First-principles data

[r²SCAN+rVV10] Sn(SCN)F (Pnma): F a-axis RMS displacement at 298 K = 0.169 Å, root-mean-square displacement of fluorine atoms along b at 298 K = 0.119 Å, rms displacement of F along c at 298 K = 0.214 Å
[r²SCAN] intermetallic IrPdIn2 (P4/mmm), 193Ir Mössbauer parameters: Ir isomer shift δ (vs. Ir metal) = -1.24 mm/s
[r²SCAN+U] Rb2MoCl2F4 (C2/m): antiferromagnetic transition temperature = 1.5 K, mean-field critical temperature = 2.1 K, Weiss temperature = -0.90 K, magnon bandwidth = 0.76 meV, maximum spin-wave velocity = 0.36 km/s, lowest magnon velocity = 0.15 km/s
[r²SCAN] Tm(SeO3)F (P21/c), at 600 K: cubic anharmonic force as a percentage of the harmonic force at classical thermal displacements = 21, percent of heat-carrying phonon scattering due to four-phonon processes = 13, percentage of lattice thermal conductivity from wave-like tunnelling = 27
[SCAN] intermetallic CuIn2Bi (R3m), external pressure of 6 GPa: density of states within about 0.2 eV of the Fermi energy = 0.389 states/eV per atom, average band velocity magnitude at EF = 9.834 10⁵ m/s
[r²SCAN+rVV10] MgTe0.111Se0.889 (F-43m), random substitutional alloy: average Mg–Te nearest-neighbor distance = 2.75 Å, average Mg–Se nearest-neighbor distance = 2.57 Å
[r²SCAN+U] iron oxide (Fe9O10) (P-1): E_above_hull = 42 meV/atom, mass per unit volume = 5.55 g/cm^3
[r²SCAN] La2NiCuGe4 (Amm2), (100) surface, ending in LaNiGe2 over LaCuGe2 and, on the other side, ending in LaCuGe2 over LaNiGe2: averaged surface energy E_surf = 1.06 J m⁻², average tensile surface stress (τ11 + τ22)/2 = 1.9 N/m
[r²SCAN+rVV10] Pca21 ZrO2(110) on Fm-3m GeTe(110): work of separation per unit area = 0.77 J m⁻², closest atomic contact across the interface = 1.89 Å, interfacial dipole energy = -1.61 eV
[PBEsol] ordered NbMo0.5W2.5 (Immm): vL (polycrystal) = 5.378 km/s, shear sound speed (polycrystalline) = 2.856 km/s, elastic Debye temperature θD = 376.9 K
[PBEsol] potassium nitrite (C2): bulk modulus B0 = 18 GPa
[PET-MAD-S 1.6 (machine-learned potential)] tetragonal barium molybdate: average volume per atom = 16.8 Å3/atom; vs experiment: volume = 16.67 Å³/atom (298 K, diffraction)
[r²SCAN+rVV10] P6222 NbSi2(10-11) on Pnma Ni2Si(001): work of separation per unit area = 3.62 J m⁻², closest atomic contact across the interface = 2.20 Å, Φ(NbSi2) − Φ(Ni2Si) = -0.0355 eV
[r²SCAN] SnB5O7F3 (Cmc21): bulk modulus divided by modulus of rigidity = 1.57, longitudinal elastic wave velocity (vl) = 4.83 km/s, transverse wave speed cT = 2.83 km/s, average elastic wave velocity vm = 3.14 km/s, Debye temperature θD = 421 K, κL,min = 1.2 W/m-K
[r²SCAN] calcium bismuth scandium oxide (Ca2BiScO6) (P21/c), calculated at 300 K: frequency ω at which the normalized cumulative κL of 100 nm grains reaches 50% = 76 cm⁻¹, frequency ω at which the normalized cumulative κL of 100 nm grains reaches 90% = 255 cm⁻¹
[r²SCAN] indium gallium oxide (In2Ga3O7) (P63/mmc): mass per unit volume = 6.35 g/cm^3, formation energy with respect to competing phases = 102 meV/atom, cohesive energy = 4.61 eV atom⁻¹, DOS at the Fermi level = 0.07 per eV per atom
[r²SCAN] lithium cobalt phosphide (Li2Co12P7) (P-6): average Bader volume of Li = 3.3 Å3, average Bader volume of Co = 10.4 Å3, average Bader volume of P = 14.4 Å3
[r²SCAN] BaIn(AsO4)2 (C2/m): Drude plasma energy ħΩ_p = 1.08 eV, RMS Fermi velocity = 1.38 ×10⁵ m/s, interconnect figure of merit ρλ = 67.6 ×10⁻¹⁶ Ω m², plasma frequency along the direction where it is lowest = 0.32 eV, largest principal plasma frequency = 1.74 eV, ρλ along the most favorable axis = 29.8 ×10⁻¹⁶ Ω m²
[r²SCAN+rVV10] lutetium bromide (Lu2Br3) (C2/m): average volume per atom = 29.8 Å3/atom
[r²SCAN+rVV10] vertical GaS/phosphorene heterostructure of monolayers: binding energy per unit area = 15.2 meV/Å², interlayer distance d = 3.51 Å, interface dipole potential step = -0.0588 eV
[r²SCAN+rVV10] C3H6S4 (P21/c): average Bader volume of C = 9.4 Å3, average Bader volume of H = 5.5 Å3, average Bader volume of S = 23.8 Å3
[r²SCAN] Sc4InC2S (P-6m2): Sc–C nearest-neighbor distance = 2.30 Å, Sc–S nearest-neighbor distance = 2.64 Å, Sc–In nearest-neighbor distance = 3.26 Å
[r²SCAN with HSE06 band edges] Cu2ZnSiTeS3 (Cm), vacancy on the Si sublattice (remark: further charges may be stable): number of singly occupied orbitals in the +2 charge state = 0.00, number of singly occupied orbitals in the +1 charge state = 1, number of singly occupied orbitals in the -2 charge state = 0.00, number of singly occupied orbitals in the -3 charge state = 1
[r²SCAN] CuGe2As3 (Cc): shear modulus G = 43 GPa, E = 107 GPa
[PBEsol] lanthanum iron silicide (LaFeSi) (P4/nmm): average volume per atom = 19.2 Å3/atom
[r²SCAN+rVV10 with HSE06 band edges] Sr3GeO (Pnma), La substituting for Sr, crystallographic site 4c, frac. coords. [0.01, 0.25, 0.06]: (0/1+) thermodynamic transition level above the valence band edge = 0.73 eV, (0/1+) thermodynamic transition level below the conduction band edge = 0.01 eV
[r²SCAN+rVV10] AuTeCl (P21/c): average Au Bader charge = 0.05 e, average Te Bader charge = 0.46 e, average Cl Bader charge = -0.51 e
[r²SCAN] indium gallium fluoride (InGa2F9) (P321): heat capacity per unit mass at constant volume and 298 K = 0.579 kJ/(kg K)
[r²SCAN] Li5RhO4 (P2/m): E_above_hull = 12 meV/atom, cohesive energy = 4.22 eV atom⁻¹, mass per unit volume = 4.01 g/cm^3
[HSE06] copper magnesium manganese oxide (CuMgMn3O8) (C2/m): computed Eg (direct) = 3.05 eV
[PBEsol] intermetallic LaCuPb (P63mc), lattice parameters set to LaAgPb values: lowest zone-center optical phonon frequency (negative if imaginary) = 66.21 cm⁻¹
[the Boltzmann equation for a metal (r²SCAN, scaled by Ziman's formula, with PBEsol's spin-orbit correction)] hexagonal ditantalum nitride (P-31m): phonon contribution to the electrical resistivity at 77 K (Ziman formula) = 5.38 μΩ cm